How well do first-principles methods describe CsCl-type CsI (Pm-3m)?

### Density
| source | value | notes |
|---|---|---|
| r²SCAN | 4.393 g/cm³ | calculated |
| GGA-PBE | 4.238 g/cm³ | calculated |
| r²SCANh | 4.38 g/cm³ | calculated |
| HSE | 4.3 g/cm³ | calculated |
| r²SCAN+rVV10 | 4.62 g/cm³ | calculated |
| GGA-PBEsol | 4.71 g/cm³ | calculated |
| experiment | 4.51 g/cm³ | CsCl type |
| experiment | 4.5 g/cm³ | undoped |
| experiment | 4.525 g/cm³ | single crystal, 298 K |
| experiment | 4.52 g/cm³ | single crystal, 293 K |

### Thermal expansion at 300 K
| source | value | notes |
|---|---|---|
| GGA-PBEsol | 50.59 10⁻⁶/K | calculated |
| PET-OMAD-S (machine-learned potential) | 43.52 10⁻⁶/K | calculated |
| DFT-LDA | 38.29 10⁻⁶/K | calculated |
| r²SCAN | 48.33 10⁻⁶/K | calculated |
| experiment | 50 10⁻⁶/K | cubic, single crystal |
| experiment | 49 10⁻⁶/K | 295 K |
| experiment | 48 10⁻⁶/K | 300 K |
| experiment | 48.3 10⁻⁶/K | - |

### Band gap
| source | value | notes |
|---|---|---|
| PBE0 | 5.40 eV | calculated |
| SCAN | 4.48 eV | calculated |
| PBEsol with ACBN0's U's, on the r²SCAN+rVV10 structure | 5.45 eV | calculated |
| DFT-LDA | 3.80 eV | calculated |
| evGW0, on the r²SCAN+rVV10 structure | 6.59 eV | calculated |
| B3PW91 | 5.02 eV | calculated |
| MS2 | 4.57 eV | calculated |
| G0W0@HSE06, on the r²SCAN+rVV10 structure | 6.41 eV | calculated |
| HSE | 4.77 eV | calculated |
| GW (G0W0@PBEsol) | 5.64 eV | calculated |
| GW (G0W0@LDA) | 5.48 eV | calculated |
| GGA-PBE | 3.69 eV | calculated |
| GW (G0W0@PBE) | 5.57 eV | calculated |
| HISS, on the r²SCAN+rVV10 structure | 5.35 eV | calculated |
| experiment | 6.4 eV | B2 (CsCl type), at zero pressure |
| experiment | 6.3 eV | B2 (CsCl-type) |
| experiment | 6.14 eV | at 9 K, by three-photon spectroscopy, on a single crystal |
| experiment | 6.2 eV | - |

### Static dielectric constant
| source | value | notes |
|---|---|---|
| HSE | 8.55 | calculated |
| revPBE+D3 | 7.87 | calculated |
| PBE0 | 8.43 | calculated |
| r²SCAN+D4 | 6.78 | calculated |
| r²SCAN | 7.05 | calculated |
| r²SCANh | 7.11 | calculated |
| PBE+D3(BJ) | 7.473 | calculated |
| r²SCAN+rVV10 | 6.31 | calculated |
| GGA-PBE | 9.275 | calculated |
| PBE+D3 | 7.52 | calculated |
| GGA-PBEsol | 7.735 | calculated |
| RPBE | 14.8 | calculated |
| HSEsol | 7.5 | calculated |
| DFT-LDA | 6.99 | calculated |
| experiment | 6.59 | - |
| experiment | 6.32 | 4.2 K |
| experiment | 6.31 | 298 K, at 1.6 kHz |

### Formation energy
| source | value | notes |
|---|---|---|
| MS2 | -1.637 eV/atom | calculated |
| HSE | -1.674 eV/atom | calculated |
| GGA-PBE | -1.541 eV/atom | calculated |
| rev-vdW-DF2 | -1.61 eV/atom | calculated |
| HSEsol | -1.689 eV/atom | calculated |
| PBE+D3 | -1.582 eV/atom | calculated |
| r²SCAN+rVV10, corrected for spin-orbit coupling | -1.789 eV/atom | calculated |
| RPBE | -1.514 eV/atom | calculated |
| HSE06+D3 | -1.771 eV/atom | calculated |
| r²SCAN, corrected for spin-orbit coupling | -1.767 eV/atom | calculated |
| LAK | -1.743 eV/atom | calculated |
| PBE0 | -1.698 eV/atom | calculated |
| DFT-LDA | -1.589 eV/atom | calculated |
| PET-OMATPES (a learned potential that was trained on r²SCAN), at its own relaxed structure and not DFT's | -1.777 eV/atom | calculated |
| experiment | -336.7 kJ/mol, or -1.745 eV/atom | formation enthalpy, B2, 298 K |
| experiment | -346.6 kJ/mol, or -1.796 eV/atom | formation enthalpy, 298 K |
| experiment | -342 kJ/mol, or -1.77 eV/atom | formation enthalpy, 298 K |

### C11
| source | value | notes |
|---|---|---|
| optB88-vdW | 26.5 GPa | calculated |
| PBE0 | 21.9 GPa | calculated |
| DFT-LDA | 29.7 GPa | calculated |
| r²SCANh | 23.8 GPa | calculated |
| vdW-DF-cx | 25.1 GPa | calculated |
| r²SCAN+D3 | 25.6 GPa | calculated |
| SevenNet-0 (machine-learned potential) | 20.16 GPa | calculated |
| vdW-DF3-opt2 | 26.5 GPa | calculated |
| r²SCAN | 24.2 GPa | calculated |
| GGA-PBEsol | 24.9 GPa | calculated |
| vdW-DF2 | 23.9 GPa | calculated |
| GGA-PBE | 21.2 GPa | calculated |
| HSE | 21.9 GPa | calculated |
| BEEF-vdW | 19.8 GPa | calculated |
| experiment | 24.34 GPa | single crystal, 298 K |
| experiment | 24.46 GPa | CsCl type, single crystal, 298 K, adiabatic |

### Young's modulus
| source | value | notes |
|---|---|---|
| r²SCAN | 18.62 GPa | calculated |
| optB88-vdW | 21.7 GPa | calculated |
| PBE0 | 15 GPa | calculated |
| DFT-LDA | 25.29 GPa | calculated |
| GGA-PBE | 13.9 GPa | calculated |
| PET-OMAD-S (machine-learned potential) | 19.92 GPa | calculated |
| r²SCAN0 | 18.2 GPa | calculated |
| revPBE+D3 | 16.6 GPa | calculated |
| GGA-PBEsol | 19.66 GPa | calculated |
| PET-MAD-S 1.6 (machine-learned potential) | 19.68 GPa | calculated |
| HSE | 14.7 GPa | calculated |
| r²SCAN+rVV10 | 22.7 GPa | calculated |
| r²SCANh | 18 GPa | calculated |
| SCAN | 19.6 GPa | calculated |
| experiment | 18 GPa | cubic, polycrystal, 293 K |

### Lattice thermal conductivity at 300 K
| source | value | notes |
|---|---|---|
| r²SCAN+rVV10 | 1.1 W/(m K) | calculated |
| experiment | 1.13 W/(m K) | thermal conductivity, cubic, single crystal, 298 K |
| experiment | 1.1 W/(m K) | thermal conductivity, 300 K |

### C12
| source | value | notes |
|---|---|---|
| PBE+D3(BJ) | 6.13 GPa | calculated |
| AM05 | 3.7 GPa | calculated |
| DFT-LDA | 10.64 GPa | calculated |
| vdW-DF2 | 6.8 GPa | calculated |
| r²SCAN | 6.21 GPa | calculated |
| optB88-vdW | 8.1 GPa | calculated |
| GGA-PBE | 4.23 GPa | calculated |
| r²SCAN+rVV10 | 8.3 GPa | calculated |
| PBE0 | 4.2 GPa | calculated |
| r²SCAN+D3(BJ) | 7.22 GPa | calculated |
| HSE | 4.2 GPa | calculated |
| GGA-PBEsol | 6.76 GPa | calculated |
| MS2 | 5.6 GPa | calculated |
| revPBE | 1.7 GPa | calculated |
| experiment | 6.6 GPa | 293 K |
| experiment | 6.7 GPa | 300 K |
| experiment | 6.36 GPa | single crystal, 298 K |

### Heat capacity at 300 K
| source | value | notes |
|---|---|---|
| PET-OMAD-S (machine-learned potential) | 53.04 J/(K mol CsI) | calculated |
| r²SCAN | 54.2 J/(K mol CsI) | calculated |
| GGA-PBEsol | 54.52 J/(K mol CsI) | calculated |
| DFT-LDA | 53.04 J/(K mol CsI) | calculated |
| experiment | 52.2 J/(mol K) | heat capacity |